| Crystal | Symmetry | System | Method | Remark | Result | experiment |
|---|---|---|---|---|---|---|
| BiAuOSe | Cmme | on the lattice of YAuOSe | rev-vdW-DF2 | - | DOS near E_F (about ±0.2 eV) 0.030 states/eV per atom | - |
| Au1 Bi3 Ni1 | P2_1/m | - | r2SCAN+rVV10 | - | bare Drude plasma energy 4.42 eV; minimum unscreened plasma energy over polarizations 3.89 eV; lowest plasmon energy 13.53 eV; localized surface plasmon resonance quality factor −ε_1/ε_2 at 633 nm 0.20; solar absorptance of an opaque sample 35 %; visible light transmittance of a 10 nm film 17 % | - |
| Al1 Hf4 Rh1 | I422 | - | r²SCAN | - | shortest Rh–Al distance 2.64 Å; shortest Hf–Al distance 2.84 Å | - |
| Mg1 Mo1 O4 | Cmcm | - | SCAN | - | calculated min. direct gap 4.311 eV | Mg1 Mo1 O4 (C2/m): band gap 4.97 eV (single crystal, optical absorption edge) |
| BaZnGe | P63/mmc | holes | HSE06 + spin-orbit coupling | - | Seebeck coefficient at 600 K and a carrier concentration of 1e+18 cm⁻³ -2 μV K⁻¹; Seebeck coefficient at 600 K and a carrier concentration of 1e+19 cm⁻³ -2 μV K⁻¹; Seebeck coefficient at 600 K and a carrier concentration of 1e+21 cm⁻³ 26 μV K⁻¹ | - |
| Fe1 Ta3 | P4/mmm | - | HSE06 | - | DOS near E_F (about ±0.2 eV) 0.550 states/eV per atom; DOS spin polarization near E_F 22.36 %; largest local spin magnetic moment μ_spin 2.410 μ_B | - |
| As4 Mg3 Rb2 Si1 | C222 | - | r2SCAN+rVV10 | - | calculated band gap 1.35 eV | - |
| Bi1 O1 S1 | I4/mmm | - | r2SCAN + spin-orbit coupling | The undoped crystal's own electrons and holes change the coefficient by 10 μV/K or more up to 10¹⁹ per cm³ at 600 K and up to 10²⁰ at 900 K, and the second set's often at heavier doping and lower temperature too. Those values hang on the gap, and on giving electrons and holes the same relaxation time. r2SCAN usually makes a gap too narrow. HSE06 gives these bands a gap of 0.92 eV | thermopower S (undoped, a direction, 300 K) -70 μV K⁻¹; thermopower S (undoped, a direction, 600 K) -33 μV K⁻¹; thermopower S (undoped, a direction, 900 K) -19 μV K⁻¹; intrinsic S_cc(300 K) 244 μV K⁻¹; intrinsic S_cc(600 K) 28 μV K⁻¹; intrinsic S_cc(900 K) -41 μV K⁻¹ | - |
| Ca1 S6 Sc4 | Cmcm | - | r²SCAN | - | average Bader volume per Ca atom 13.2 Å³; average Bader volume per Sc atom 10.5 Å³; average Bader volume per S atom 26.9 Å³ | - |
| I1 Pb2 Sb1 | R-3m | - | r2SCAN+rVV10 | - | VBM-referenced center of mass of the occupied Sb 5p partial DOS -2.74 eV; iodine 5p occupation number per atom 5.2; VBM-referenced center of mass of the occupied I 5p partial DOS -3.67 eV | - |
| Eu1 O4 Te1 | P2 | - | r²SCAN | - | magnitude of m_s(Eu) with SOC 6.21 μ_B; net spin magnetisation including spin-orbit coupling 5.98 μB per formula unit | - |
| Ba1 F5 Ga1 | P2_12_12_1 | point defect Sn_Ga | DD-RSH-CAM | - | (+/-) CTL above the VBM 8.68 eV; (+/-) CTL below the CBM 3.77 eV | - |
| Ga6 Sr1 Y2 | P6/mmm | - | r²SCAN | - | ⟨q_Bader⟩(Sr) 1.34 e; ⟨q_Bader⟩(Y) 1.67 e; ⟨q_Bader⟩(Ga) -0.78 e | - |
| trigonal Fe3B7O13Cl boracite | - | - | r2SCAN+U shifted to the HSE06 gap | - | static index of refraction (electronic only) 1.74; electronic dielectric constant 3.03; n at 589 nm 1.76; birefringence in the long-wavelength limit 0.022; Δn(589 nm) 0.023; reciprocal dispersive power 58 | refractive index 1.731 (congolite, at 589 nm, along c) |
| Sr2Ta2O7 | Fd-3m | - | r²SCAN | - | bulk modulus B_0 168 GPa | - |
| C6H8Al2O4 | P-1 | - | rVV10 | - | CBM effective mass 0.83 mₑ | - |
| I10 Pt1 Y6 | P-1 | - | r2SCAN+rVV10 | - | effective mass of electrons at an angle of 11° to [1−1−1] 0.60 mₑ; effective mass of electrons at an angle of 13° to [01−1] 0.62 mₑ; electron eff. mass (23° off the (100) normal) 2.0 mₑ | - |
| B2 Cr1 Re1 | Amm2 | - | TPSS | doubtful: it includes the strain energy of another functional's geometry | ΔH_f -0.37 eV per atom | - |
| In2 S1 Se3 Zn1 | P1 | - | r2SCAN and r2SCAN+rVV10 | signs depend on the cell's orientation | electrooptic constant r33 0.12 pm/V; electrooptic constant r23 0.11 pm/V; electrooptic constant r21 -0.06 pm/V; electrooptic constant r43 -0.06 pm/V; electrooptic constant r22 -0.04 pm/V; electrooptic constant r62 -0.03 pm/V | - |
| Ge5 Te6 | R-3m | - | r²SCAN | - | bulk modulus B_0 32 GPa | - |
| Ac2 Cu1 O4 | I4/mmm | - | r²SCAN | - | in-plane (ab) electron effective mass 1.0 mₑ | - |
| Ru2Sb3P | Pm | - | r²SCAN | - | energy above the convex hull 88 meV/atom; cohesion energy 4.23 eV per atom; mass density 8.37 g/cm^3; ΔE_f with SOC -0.296 eV per atom | - |
| FrCaAlF6 | Imma | - | r²SCAN | - | ΔH_f -3.84 eV per atom | - |
| A15 Nb3Al | Pm-3n | at 1.5 GPa | AM05 | - | DOS near E_F (about ±0.2 eV) 1.504 states/eV per atom | - |
| rhombohedral KIO3 | - | - | r²SCAN | - | electronic dielectric constant 3.41; ionic dielectric constant 5.91; optical refractive index 1.85; birefringence 0.137; below-bandgap Fresnel reflectance 0.089; electronic contribution to the polarizability 9.51 Å³ per formula unit | KIO3 (P1): refractive index 1.8358 (single crystal, at 589.3 nm, greatest principal value) |
| LaGeSbO6 | P312 | at 300 K | r²SCAN | - | cubic anharmonic force as a percentage of the harmonic force at classical thermal displacements 13; four-phonon percentage of the total scattering rate of heat-carrying phonons 4; tunnelling contribution as a percentage of thermal conductivity 2 | - |
| In1 Sc1 Te3 Zn1 | Cmcm | - | r2SCAN+rVV10 | - | zinc electric field gradient (V_zz) 1.53 ×10²¹ V/m²; quadrupole asymmetry parameter for zinc 0.97; absolute value of eQV_zz/h at the zinc nucleus 4.50 MHz; max. NQR freq. (Zn) 1.20 MHz; scandium electric field gradient (V_zz) 1.62 ×10²¹ V/m²; quadrupole asymmetry parameter for scandium 0.52 | - |
| NbRh4In3 | I4/mmm | - | r²SCAN | - | real part of the relative permittivity at 633 nm 11; imaginary dielectric function ε_2(633 nm) 30 | - |
| K1 O4 Pd1 V1 | C2/m | - | r2SCAN+rVV10 | - | mass density 3.89 g/cm^3; ΔE vs. competing phases 86 meV/atom; cohesion energy 5.02 eV per atom | - |
| Ag1 Pd2 Sb2 | C2/m | - | r²SCAN | - | palladium electric field gradient (V_zz) 2.36 ×10²¹ V/m²; quadrupole asymmetry parameter for palladium 0.69; absolute value of eQV_zz/h at the palladium nucleus 37.6 MHz; max. NQR freq. (Pd) 10.5 MHz; silver electric field gradient (V_zz) 5.92 ×10²¹ V/m²; quadrupole asymmetry parameter for silver 0.81 | - |
| Ag1 Al4 Cu2 Ir1 | P3m1 | point defect V_Ag×, relative to the pure elements, supercell of 32 atoms | r²SCAN | - | ΔE_f 0.44 eV | - |
| a-Al0.9Y0.1 | - | - | r²SCAN | a learned potential made the glass; some cells are partly ordered; this method failed its lab check | thermal conductivity at 600 K 26.2 W m-1 K-1 | - |